Computed values

With r2SCAN, we obtain for TmRhAl (Pnma) a B_0 of 122 GPa.
Calculations on a C dopant on a N site in Hf2ON2 (P1) (Wyckoff position 1a (0.98, 0.2, 0.92)) with r2SCAN with HSE06 band edges yield a FWHM at room temperature of the luminescence from electron capture by a centre of charge 0 of 0.52 eV.
With EAM (force field), we obtain for TaPt6Pb (Amm2) (remark: doubtful: it relaxed to a cell whose proportions differ from the given one's by over 8%) a highest Gamma-point phonon wavenumber of the calculated cell of 169.8 1/cm and a relative energy vs. P4/mmm ordering of -25.38 meV/atom.
With HSE06, we obtain for C on N's site next to a vacancy of Ga in wurtzite GaN (P63mc) (remark: C_N–v_Ga(+2) can rearrange into a lower defect; C_N–v_Ga(0) can rearrange into a lower defect; C_N–v_Ga can rearrange into a lower defect) a (0/+2) level relative to the valence band maximum of 1.65 eV and a (0/+2) level's depth below the conduction band minimum of 1.55 eV.
Calculations on Mo3Rh2Ni (P-6m2) with HSE06 (remark: without LO-TO splitting) yield a highest Γ-point phonon frequency of 247 1/cm.
Calculations on Li2ZnSe2 (P3m1) with r2SCAN+rVV10 yield an enthalpy of formation of -1.1 eV per atom.
Calculations on Y2Cu2O2SeS (P4mm) with r2SCAN yield a volume of 16 Å³/atom.
With AM05, we obtain for wurtzite CuH a volume of 8 Å³/atom. In experiments on CuH (P63mc), the volume is 8.36 Å³/atom (diffraction).
With r2SCAN, we obtain for NiAu2Zn2 (C2/m) a mean Ni Bader volume of 12.2 Å3, a mean Au Bader volume of 18.9 Å3 and a mean Zn Bader volume of 11.4 Å3.
With r2SCAN, we obtain for VMo3Cr4 (Pmmm) an absorption cross section per unit volume of a small sphere in water from 400 to 700 nm of 7.5 μm²/μm³ and an absorption cross section per unit volume of a small sphere in water from 700 to 1350 nm of 3.4 μm²/μm³.
With r2SCAN, we obtain for CaHf15Ti16Al16 (P-3m1) (remark: the magnetic order is undecided) a magnetic moment per atom of 0.0 Bohr magnetons per atom.
With r2SCAN+rVV10 with HSE06 band edges, we obtain for BaTiO3(11-20) [R3m] on Mg3NF3(100) [Pm-3m] a hole barrier from BaTiO3 into Mg3NF3 of -1.54 eV and an electron barrier from Mg3NF3 into BaTiO3 of -3.36 eV.
Calculations on HfTiAs (I4/mmm) with HSE06 yield a volume of 17 Å³/atom.
With rev-vdW-DF2, we obtain for CeFeGe3 (I4mm) (remark: doubtful: the average over energy may be far from the value at the Fermi level itself, and can even change the other way) a density of states within about 0.2 eV of the Fermi energy of 1.640 states/eV per atom.
Calculations on 2H-WSe2 with vdW-DF3-opt2 yield a theoretical electronic band gap of 1.0 eV. When WSe2 (P63/mmc) is measured, the band gap is 1.22 eV (indirect).
With r2SCAN, we obtain for V5CoPt4 (P4/mmm) an elastic constant C11 of 426 GPa, an elastic constant C12 of 32.9 GPa, an elastic constant C13 of 151 GPa, an elastic constant C33 of 379 GPa, an elastic constant C44 of 148 GPa and an elastic constant C66 of 61.5 GPa.
Calculations on K2InAlSe4 (I-4) with r2SCAN+rVV10 yield an energy separation ΔE to the next valence band of 0.56 eV.
With r2SCAN, we obtain for Mg6AlO8 (Fm-3m) a 450 nm reflectance of 2 %, a 550 nm reflectance of 1 %, a 633 nm reflectance of 2 % and a 650 nm reflectance of 2 %.
Calculations on Mg3Sn3Se4Te2 (C2/m) with r2SCAN yield a theoretical electronic band gap of 0.0 eV.
With r2SCAN, we obtain for Sc2Zr3TaN6 (C2/m) a mean Sc Bader volume of 8.6 Å3, a mean Zr Bader volume of 11.4 Å3, a mean Ta Bader volume of 11.5 Å3 and a mean N Bader volume of 12.5 Å3.
With r2SCAN+D3(BJ), we obtain for InGa7Se5S3 (P3m1) (4.5 GPa) a volume of 22 Å³/atom.
Calculations on PrCo(CN)6 (P63/mmc) with r2SCAN (remark: 4f levels left out) yield an E above hull of 245 meV/atom and a density ρ of 1.77 g cm⁻³.
With r2SCAN, we obtain for Mn2Ni9Ge (P4/mmm) a volume of 11 Å³/atom.
Calculations on 27R-SiC (R3m) with r2SCAN yield an energy of the nonpolar reference structure relative to the polar phase of 641 meV/atom.